In experiments on GaAs (zincblende, F-43m) at ambient pressure, the band gap is 1.42 eV (297 K, earlier measurement quoted from literature).
Task: estimate the r2SCAN+rVV10 result for GaAs (gallium monoarsenide) (under 4 GPa pressure).
Answer: computed band gap E$_g$ 1.39 eV

Q: What does PBEsol give for cubic NbIr$_3$ (Pm$\bar{3}$m)?
A: The highest Γ-point phonon frequency of the simulation cell is 217.4 cm-1, the Poisson's ratio (Hill) is 0.232, the longitudinal sound velocity v$_l$ (polycrystalline) is 5.862 km s⁻¹, the transverse sound velocity v$_t$ of the polycrystalline aggregate is 3.463 km s⁻¹ and the Debye temperature (elastic) is 467.0 K.

Q: What does HSE06 give for tetragonal Tl$_2$BeSe$_4$ (I$\bar{4}$2m)?
A: The computed band gap E$_g$ is 0.97 eV.

Q: What does r2SCAN+rVV10 give for a (001) slab of orthorhombic Ac$_2$RuGa (Pmmn)?
A: The surface formation energy is 0.67 J/m^2.